film of Fm$\bar{3}$m Cu(111) on P312 SrGeTeO$_{6}$(0001) | r2SCAN+rVV10 (remark: this method failed a lab check: work of separation) | W$_{sep}$: 0.390 J/m2
LiYPt2Ge2 (space group P-3m1) | r²SCAN | Y 4d projected DOS at the Fermi level (states/eV per Y atom): 0.69 | Pt 5d projected DOS at the Fermi level (states/eV per Pt atom): 0.32 | Ge 4s projected DOS at the Fermi level (states/eV per Ge atom): 0.032 | Ge 4p projected DOS at the Fermi level (states/eV per Ge atom): 0.59
PbSi$_{3}$Ge$_{4}$ (space group #160), -2.25% biaxial strain parallel to (0001), zero out-of-plane strain | GGA-PBEsol | lowest q = 0 optical phonon frequency ν$_{opt}$ (minus sign if imaginary): 25.85 cm⁻¹
V$_{2}$RbCsP$_{4}$ (space group #216) | PBEsol+DMFT | largest local d moment surviving at long times in the paramagnet: 0.223 μ_B | largest instantaneous d-shell magnetic moment: 1.825 μ_B | quasiparticle mass enhancement 1/Z: 1.236
Ba2Pt4AgGa3 (space group P-4m2) | r²SCAN | electronic density of states at the Fermi level N(E$_{F}$): 0.43 per eV per atom
TlRbO (space group #12) | r2SCAN+rVV10 | calculated minimum direct band gap: 2.03 eV | calculated energy gap including spin-orbit interaction: 1.53 eV
AlZnCu$_{4}$TiSc (space group #123) | AM05 | V/N: 13.7 Å³/atom
Fe$_{2}$Sr$_{3}$O$_{5}$Cl$_{2}$ (space group #139) | r2SCAN+U | rms atomic displacement of strontium per Cartesian direction at 298 K: 0.095 Å | rms atomic displacement of iron per Cartesian direction at 298 K: 0.071 Å | rms atomic displacement of oxygen per Cartesian direction at 298 K: 0.100 Å | rms atomic displacement of chlorine per Cartesian direction at 298 K: 0.103 Å
Sn$_{3}$Au$_{4}$CaSr$_{2}$ (space group #115) | r²SCAN | absolute value of eQV_zz/h at the calcium nucleus: 3.00 MHz | highest zero-field quadrupole resonance frequency of the Ca nuclei: 0.642 MHz
BaAgInTe3 (space group P21/m) | r2SCAN+rVV10 | rigidity modulus: 8.8 GPa | Young's modulus: 24.3 GPa | transverse contraction ratio: 0.38 | mass density: 5.84 g/cm³ | bulk modulus under hydrostatic loading: 31.8 GPa | universal anisotropy factor A$_{U}$: 6.4
K3Na4Hg4 (space group Immm) | r²SCAN | C$_{abs}$/V of a small sphere in water (400–700 nm): 98 μm²/μm³ | C$_{abs}$/V of a small sphere in water (700–1350 nm): 6.3 μm²/μm³
Sc$_{4}$As$_{3}$S (space group #65), in the unit cell of Sc$_{4}$P$_{3}$S | HISS | calculated band gap E$_{g}$: 0.00 eV
Ag2SiO3 (space group P212121) | G₀W₀@r2SCAN, with spin-orbit coupling where it matters, averaged at 300 K, over all directions | average electron effective mass (G0W0): 0.481 m0
Cu$_{2}$LiNa$_{2}$FrP$_{2}$ (space group #12) | HSE | V/N: 24.8 Å³/atom
Sc$_{5}$ON$_{4}$ (space group #71) | r²SCAN (remark: metallic, and in good metals electrons carry most of the heat) | B/G: 1.29 | longitudinal wave velocity: 9.85 km s⁻¹ | speed of sound (transverse waves): 6.08 km s⁻¹ | v$_{m}$: 6.71 km s⁻¹ | Debye temperature: 890 K | amorphous limit of the lattice thermal conductivity: 2.4 W/m-K
Ni$_{3}$Mo$_{3}$Al$_{5}$Ti (space group #35) | HISS | density of states within about 0.4 eV of the Fermi energy: 0.382 states/eV per atom
MgLa2O4 (space group Cmce), (110) surface, 12.5 Å film | HSE | average nearest-neighbor distance: 2.141 Å | separation of the film's two opposite outermost atomic planes: 12.00 Å | separation of the closest pair of atoms: 1.967 Å
Si$_{2}$ON$_{2}$ (space group #36), Cr$_{i}$ defect | r2SCAN with HSE06 band edges | (3−/2−) triple acceptor level above the valence band: 6.09 eV | (3−/2−) triple acceptor level below the conduction band: 0.51 eV
Au$_{6}$MgSb (space group #123) | r²SCAN | ε″ (interband, 3 eV): 8.9 | ε″ (interband, 5 eV): 5.2
AlNa$_{3}$H$_{6}$ (space group #14), n-type carriers | r2SCAN + spin-orbit coupling | largest ratio of power factor to scattering time at 300 K: 2.7 ×10¹⁰ W/(m K² s) | largest ratio of power factor to scattering time at 600 K: 11 ×10¹⁰ W/(m K² s) | largest ratio of power factor to scattering time at 900 K: 27 ×10¹⁰ W/(m K² s)
CN$_{6}$O (space group #62), external pressure of 2 GPa | r2SCAN+D3(BJ) | a-axis lattice constant: 5.232 Å | cell parameter along the b axis: 5.329 Å | lattice constant c: 13.39 Å | mass density: 1.993 g/cm³ | average nearest-neighbor distance: 1.172 Å | shortest bond length from N to its first coordination sphere: 1.120 Å [experiment: CN6O (Pnma): a = 5.431, b = 5.797, c = 13.8 Å (150 K, diffraction, on the paper's own axes)]
PdMgAg$_{2}$F$_{6}$ (space group #12) | r²SCAN | E$_{form}$: -2.02 eV atom⁻¹
Ba5Sb4 (space group Cmce), at 300 K | r2SCAN+rVV10 | a-axis phonon thermal conductivity κ$_{ph}$: 0.93 W/m-K | κ$_{lat}$ (b axis): 0.90 W/m-K | lattice thermal conductivity along the c axis: 1.0 W/m-K
ZnMgSe$_{2}$ (space group #26), Zn$_{Se}$ defect, Wyckoff site 2b, x = 0.5, y = 0.34, z = 0.87, growth conditions minimizing the defect formation energy | r2SCAN+rVV10 with HSE06 band edges (remark: further charges may be stable) | defect formation enthalpy with the Fermi energy at midgap: 2.93 eV